Calculated properties

| compound | space group | system | expt. | functional | remark | result |
|---|---|---|---|---|---|---|
| Hf2TcAl | P4/mmm | - | - | r²SCAN | - | modulus of rigidity 88 GPa; modulus of elasticity 222 GPa |
| Ca$_6$InZn | I4/mmm | - | - | r²SCAN | - | reflectivity at 450 nm 43 %; reflectivity at 550 nm 67 %; reflectivity at 633 nm 77 %; reflectivity at 650 nm 78 % |
| Ga$_6$LaMg$_2$ | P6/mmm | - | - | r²SCAN | - | imaginary dielectric function ε$_2$ (interband only) at 3 eV 18; imaginary dielectric function ε$_2$ (interband only) at 5 eV 6.5 |
| ordered Si$_{0.5}$Sn$_{0.5}$ | I$\bar{4}$ | - | - | LDA | - | hole conductivity effective mass (directional harmonic mean) 0.092 m_0 |
| K$_2$Zn(SeO$_4$)$_2$·6H$_2$O | P2$_1$/c | - | - | r²SCAN | - | C$_{46}$ -0.2 GPa |
| BBaPt$_3$ | P4mm | - | - | r²SCAN | - | single-crystal elastic constant C33 192.2 GPa; single-crystal elastic constant C44 41.79 GPa; VRH Poisson's ratio 0.357; v$_L$ (polycrystal) 3.783 km s⁻¹; polycrystalline transverse sound velocity 1.786 km s⁻¹; Debye temperature from elastic wave velocities 230.2 K |
| AuFePSr | P4/nmm | - | - | r²SCAN | - | nearest-neighbour Fe–P distance 2.32 angstrom; NN Au–Au separation 2.75 angstrom; nearest-neighbour Sr–P distance 3.16 angstrom |
| Au$_2$Ge$_4$Pt$_2$Sr$_3$ | Immm | - | - | r²SCAN | - | spectral width of the indefinite-permittivity range 0.04 eV; mean imaginary dielectric constant ε₂ due to interband transitions at wavelengths of 800 to 2500 nm 23 |
| Pd$_7$Sc$_3$Si$_4$ | C2/m | - | - | r²SCAN | - | ⟨q$_{Bader}$⟩(Sc) 1.66 e; ⟨q$_{Bader}$⟩(Pd) -0.83 e; ⟨q$_{Bader}$⟩(Si) 0.21 e |
| InPSn | F$\bar{4}$3m | - | - | RPA@r²SCAN | - | E$_{form}$ 0.4 eV atom⁻¹ |
| Na4CaGe2Se6 | C2 | - | - | HSE | - | theoretical E$_g$ 2.8 eV |
| AlGa$_6$ | P4/nbm | - | - | r²SCAN | - | ⟨q$_{Bader}$⟩(Ga) -0.12 e; ⟨q$_{Bader}$⟩(Al) 0.73 e |
| Cs2U3(HPO3)4(PO4)2 | C2/m | - | - | r²SCAN+U | - | magnetic moment 0.2 Bohr magnetons per atom |
| FePtRh$_2$ | I$\bar{4}$m2 | - | - | r²SCAN | - | magnetic moment 1.1 Bohr magnetons per atom |
| Ga3AsSe3 | Cm | - | - | r²SCAN and r²SCAN+rVV10 | signs depend on the cell's orientation | ionic Pockels tensor component r$_{42}$^ion 0.11 pm/V; ionic Pockels tensor component r$_{23}$^ion 0.09 pm/V; ionic Pockels tensor component r$_{31}$^ion -0.01 pm/V; ionic Pockels tensor component r$_{11}$^ion 0.52 pm/V; ionic Pockels tensor component r$_{53}$^ion -0.11 pm/V; ionic Pockels tensor component r$_{21}$^ion 0.19 pm/V |
| MnAu2Zn8 | Immm | - | - | r²SCAN | - | C$_{44}$ 61.8 GPa; C$_{55}$ 60.9 GPa; C$_{66}$ 4.6 GPa |
| Ga$_{10}$O$_{19}$Si$_2$ | Cmc2$_1$ | - | - | r²SCAN | - | electron DOS mass m$_{de}$ 0.34 m_0; effective density of states at the conduction band edge at 300 K 5e+18 per cm³; spacing of the two lowest CBs 0.82 eV; hole mass 22 m_0; m$_h$* (DOS) 12 m_0; VB effective density of states at 300 K 1e+21 per cm³ |
| cadmium thiogallate (CdGa$_2$S$_4$) | - | - | band gap = 3.44 eV (298 K, direct; nature of gap disputed, absorption) | r²SCANh | - | theoretical E$_g$ 3.4 eV |
| Al1 Cl2 Cr1 O2 | Pmm2, orthorhombic | - | - | r²SCAN+U+rVV10 | - | chlorine 3p occupation number per atom 5.4; DOS-weighted average of E − E$_{VBM}$ over occupied Cl 3p states -2.91 eV |
| CdO$_3$S | P2$_1$/c | - | - | r²SCAN | - | average volume per atom 14 Å³/atom |
| C16H16I2O14Zn2 | C2 | - | - | r²SCAN | - | r²SCAN energy gap without spin-orbit interaction 3.49 eV |
| AuCsO$_8$Se$_2$ | C2/m | - | - | r²SCAN | - | cesium 5p occupation number per atom 6.0; DOS-weighted average of E − E$_{VBM}$ over occupied Cs 5p states -5.10 eV; gold 5d occupation number per atom 8.8; DOS-weighted average of E − E$_{VBM}$ over occupied Au 5d states -3.33 eV; selenium 4p occupation number per atom 1.5; DOS-weighted average of E − E$_{VBM}$ over occupied Se 4p states -5.39 eV |
| tetragonal BMo$_2$ | I4/mcm | -3% biaxial strain in the (100) plane | - | GGA-PBEsol | doubtful: the k-mesh, or the interpolation on it, may be too coarse | density of states within about 0.2 eV of the Fermi energy 0.683 states/eV per atom |
| LiMgO$_4$V | Cmcm | - | band gap = 3.43 eV (powder, UV-Vis diffuse reflectance) | LDA | - | theoretical E$_g$ 3.4 eV |